chalcopyrite CdGeAs2: calculated and measured properties

Entropy at 300 K: calculated: PBEsol 150.4 J/(K mol CdGeAs2); PET-OMAD-S (machine-learned potential) 151.6 J/(K mol CdGeAs2) | expt.: 164.1 J/(mol K) (standard entropy); 153 J/(mol K) (standard entropy, 298 K, integrated from measured Cp, low-temperature calorimetry)
Lattice constant c: calculated: PBEsol 11.32 Å; r²SCANh 11.26 Å; RPBE 11.59 Å; r²SCAN0 11.21 Å; HSE06 11.31 Å; LDA 11.22 Å; BEEF-vdW 11.54 Å; optB86b-vdW 11.35 Å; MS2 11.24 Å; PBE0 11.31 Å; r²SCAN+D4 11.25 Å; r2SCAN 11.3 Å; PBE 11.48 Å; rVV10 11.54 Å | expt.: 11.217 Å (tetragonal); 11.216 Å (298 K, X-ray diffraction)
Longitudinal speed of sound: calculated: BLYP 3.93 km/s; PET-MAD-S 1.6+D3(BJ) (machine-learned potential) 4.295 km/s; PBEsol 4.227 km/s; AM05 4.2 km/s; BEEF-vdW 4.01 km/s; revTPSS 4.07 km/s; optB86b-vdW 4.13 km/s; LDA 4.32 km/s; r2SCAN 4.32 km/s; optB88-vdW 4.027 km/s; PBE 4.09 km/s; RPBE 3.99 km/s; SCAN 4.33 km/s; PET-OMAD-S (machine-learned potential) 4.104 km/s | expt.: 3.78 km/s
Band gap: calculated: PBE0, on the r²SCAN+rVV10 structure 1.07 eV; HSE06@PBE 0.25 eV; B3LYP, on the r²SCAN+rVV10 structure 0.63 eV; mBJ 0.57 eV; WC 0.00 eV; optB88-vdW 0.00 eV; HSE06 0.46 eV; PBE 0.00 eV; r²SCAN0 1.36 eV; HSE06, on the r²SCAN+rVV10 structure 0.51 eV; LDA 0.00 eV; r2SCAN 0.10 eV; G₀W₀@HSE06, on the r²SCAN+rVV10 structure 0.62 eV; GLLB-SC, on the r²SCAN+rVV10 structure 0.00 eV | expt.: 0.53 eV; 0.54 eV (298 K)
C13: calculated: LAK 42.8 GPa; revPBE 37.3 GPa; r²SCAN+D4 50.7 GPa; vdW-DF3-opt2 44.7 GPa; PET-MAD-S 1.6 (machine-learned potential) 48.3 GPa; vdW-DF-cx 47.7 GPa; PET-OMAD-S (machine-learned potential) 46.72 GPa; PBEsol 48.65 GPa; r²SCANh 50.7 GPa; r2SCAN 48.63 GPa; RPBE 36 GPa; HSE06 48.1 GPa; PBE 41 GPa; LDA 51.16 GPa | expt.: 59.6 GPa (single crystal)
Debye temperature: calculated: MACE-MPA-0 (machine-learned potential) 214.1 K; r2SCAN 267.9 K; B3LYP 266 K; SevenNet-0 (machine-learned potential) 171.4 K; revTPSS 247 K; r²SCANh 276 K; BEEF-vdW 245 K; PBEsol 258.4 K; optB88-vdW 243.1 K; PBE 250 K; r²SCAN+D4 267 K; PBE0 277 K; LDA 265 K; HSE06 274 K | expt.: 240.9 K (chalcopyrite, calorimetric, extrapolated to 0 K); 241 K (calorimetric, specific heat); 257 K (chalcopyrite, 4.2 K, from elastic constants); 253 K (single crystal)
Poisson's ratio: calculated: revPBE+D3 0.308; r2SCAN 0.284; PET-MAD-S 1.6 (machine-learned potential) 0.292; vdW-DF3-opt2 0.291; PBE 0.28; PBEsol 0.296; LDA 0.291; SCAN 0.284; MS2 0.286; rev-vdW-DF2 0.289; HSE06 0.277; B3LYP 0.259; PBE0 0.276; OFR2 0.296 | expt.: 0.32; 0.315
Electron mass: calculated: r²SCAN+rVV10 0.029 m_e; LMBJ 0.047 m_e; HSE06 0.035 m_e; mBJ 0.052 m_e; r²SCAN+D4 0.03 m_e | expt.: 0.035 m_e (chalcopyrite, 300 K); 0.02 m_e
C44: calculated: rVV10 34 GPa; optB86b-vdW 37 GPa; PBE 35.64 GPa; OFR2 40.8 GPa; BLYP 33.5 GPa; r2SCAN 42.1 GPa; HSEsol 45.5 GPa; MACE-MPA-0 (machine-learned potential) 25.18 GPa; r²SCAN+D4 42.9 GPa; HSE06 43.5 GPa; PBEsol 38.48 GPa; PBE0 44.5 GPa; LDA 41.56 GPa; PBE+D3 38 GPa | expt.: 43.2 GPa (single crystal)
Melting point: calculated: r2SCAN 950.9 K; PBEsol 692.1 K | expt.: 943 K (quoted from phase-diagram studies); 938 K (chalcopyrite); 933 K